Computed values

Within HSE06, cubic V₄AgSe₈ (F4̄3m, no. 216) is found to have a theoretical band gap of 0.00 eV.
triclinic In₇PdMg₁₆Cu₈Se₃₂ (P1, no. 1) was studied in r2SCAN+rVV10, where its theoretical band gap equals 0.00 eV.
orthorhombic Zn₃Cu₂Ni₃ (Immm, no. 71) (+3% biaxial strain in the (001) plane) was studied in PBEsol, where its theoretical band gap equals 0.00 eV.
In the lab, Cu3TaS4 (P-43m) shows a band gap of 2.83 eV (powder, optical spectroscopy). Within DD-r2SCANH with spin-orbit coupling, sulvanite-type Cu3TaS4 (P-43m) is found to have a theoretical band gap of 3.30 eV.
Within HSE06, a random alloy of HgSe0.881Te0.119 (P3221) is found to have a theoretical band gap of 1.33 eV.
Within HSE06, tetragonal Rh₅Mg₂Si₂Sb (P4/mbm, no. 127) is found to have a theoretical band gap of 0.00 eV.
Measurements on unstrained TaN (ε, hexagonal, P-62m) find a band gap of 0 eV (a metal, no gap). TaN (P-62m) (+3.6% shear strain between [1-100] and [11-20]) was studied in HSE06, where its theoretical band gap equals 0.00 eV.
cubic Pd₂MnAs (Fm3̄m, no. 225) was studied in r2SCAN, where its theoretical band gap equals 0.00 eV.
tetragonal In₅Li (P4/mmm, no. 123) was studied in MS-B86bl, where its theoretical band gap equals 0.00 eV.
Within AM05, tetragonal CdPtSc (I4mm, no. 107) (on the lattice of ScPtAu) is found to have a theoretical band gap of 0.00 eV.
L12 Co₃Ti (+3% biaxial strain in the (110) plane, other dimensions held) was studied in MVS (remark: doubtful), where its theoretical band gap equals 0.00 eV.
trigonal Hg₃AsSCl (P3m1, no. 156) was studied in G0W0 with spin-orbit coupling, where its theoretical band gap equals 3.03 eV.
A (1 1 0)-oriented surface of tetragonal CuBaAs (I4₁md, no. 109) (7.8 Å film) was studied in rev-vdW-DF2, where its theoretical band gap equals 0.37 eV.
TlHg3Cl7 (C2/m) was studied in HSE06, where its theoretical band gap equals 3.19 eV.
Within HSE06, Mn4FeRu3Ni4Sn4 (P-43m) is found to have a theoretical band gap of 0.00 eV.
tetragonal Cu₂YLaO₂Se₂ (P4mm, no. 99) was studied in r2SCAN, where its theoretical band gap equals 1.72 eV.
Within r2SCAN, BaPtS (P63/mmc) is found to have a theoretical band gap of 0.00 eV.
Within PBE0, rhombohedral ordered Sn₀.₆Si₀.₃Ge₀.₁ (R3m, no. 160) (at 3 GPa) is found to have a theoretical band gap of 0.90 eV.
tetragonal HgAu₂SiTe₄ (I4̄2m, no. 121) was studied in HISS, where its theoretical band gap equals 0.33 eV.
Within GW (G0W0@r2SCAN), triclinic Al₂ZnTe₃Se (P1, no. 1) is found to have a theoretical band gap of 2.85 eV.
cubic PdMgTe (P4̄3m, no. 215) was studied in HSE06, where its theoretical band gap equals 0.00 eV.
Within HSE06, monoclinic In₂TlNaI₄ (P2/m, no. 10) is found to have a theoretical band gap of 1.90 eV.
triclinic ordered Au₅Sn₀.₅Ge₀.₅ (P1̄, no. 2) was studied in HSE12, where its theoretical band gap equals 0.00 eV.
Within HSE06, Ba2HgS5 (Pnma) is found to have a theoretical band gap of 2.74 eV.